La(CN2)Cl (No. 11) by DFT-r2SCAN => formation energy per atom -1.47 eV atom⁻¹
3C-SiC (No. 216) by DFT-PBE => reciprocal of the direction-averaged inverse hole effective mass 0.491 m0 [experimental value: hole mass 0.45 m_e (3C)]
CoPtS2Br2 (No. 164) by r2SCAN+rVV10 (remark: the magnetic order is undecided) => maximum magnetic moment on an individual atom 2.56 μB, saturation magnetisation μ_0M_s 0.27 T, energy advantage of parallel spin alignment over the best alternative arrangement 0.0 meV per magnetic atom
Al3P2Sb (No. 119), +1.6% biaxial strain in the (001) plane by DFT-PBEsol (remark: without LO-TO splitting) => maximum zone-center phonon frequency (no LO-TO splitting) 399 cm-1
B2 ScRu (Pm-3m), -1% biaxial strain in the (001) plane by DFT-r2SCAN => average volume per atom 16.1 A^3/atom [experimental value: unstrained ScRu (Pm-3m): volume 16.43 Å³/atom (diffraction)]
NiPdZn2 (No. 139) by DFT-r2SCAN => crystallographic density D_x 9.58 g/cm³, energy relative to competing phases 36 meV/atom, atomization energy per atom 3.31 eV atom⁻¹, electronic DOS g(E_F) 0.24 per eV per atom
ZnO by SevenNet-l3i5 (machine-learned potential) => average volume per atom 12.4 A^3/atom [experimental value: volume 11.90 Å³/atom (298 K, diffraction)]
K4CdP2 (No. 166) by r2SCAN+rVV10 with independent particles and r2SCAN+rVV10's gap => independent-particle electronic dielectric constant 5.51, variation of the optical absorption onset with polarisation 0.22 eV
KRhP (P4/nmm) by DFT-r2SCAN => crystallographic density D_x 3.52 g/cm³, energy relative to competing phases -18 meV/atom, atomization energy per atom 3.95 eV atom⁻¹, electronic DOS g(E_F) 0.52 per eV per atom
CaRhBeSi2 (P4/nmm) by DFT-PBE => average volume per atom 16.1 A^3/atom
HfCuGe (No. 194), no spin by DFT-r2SCAN => modulus of elasticity in shear 75 GPa, Young modulus 192 GPa
K4I3Cl (Pm-3m) by DFT-PBEsol => reciprocal of the direction-averaged inverse hole effective mass 1.036 m0, VRH shear modulus G 6.66 GPa, Young's modulus (Voigt–Reuss–Hill average) 17.06 GPa, highest phonon frequency at q = 0 for the cell used in the calculation 126.0 cm-1, ν_VRH 0.281, polycrystalline P-wave velocity 2.733 km/s
MgVPt2 (No. 123) by r2SCAN, from the optical spectrum => ħω_p (Drude) 3.66 eV
ScBr3 (No. 194) by r2SCAN+D4 => crystallographic density D_x 3.29 g/cm³, energy relative to competing phases 122 meV/atom [experimental value: ScBr3 (R-3): density 3.91 g/cm³ (293 K)]
Zr4Ti3Cu6 (No. 166) by DFT-r2SCAN => maximum magnetic moment on an individual atom 0.65 μB, saturation magnetisation μ_0M_s 0.00 T, absolute value of the spin polarization at E_F 0.0 %, energy advantage of parallel spin alignment over the best alternative arrangement -35.9 meV per magnetic atom
KLuO2 (No. 166), gap: HSE06, wavelength: 589, thickness: 500 by an independent-particle absorption spectrum (r2SCAN, shifted to HSE06's gap) => theoretical absorption onset relative to the band gap 0.04 eV, n(589 nm) 1.86, double refraction for 589 nm light 0.069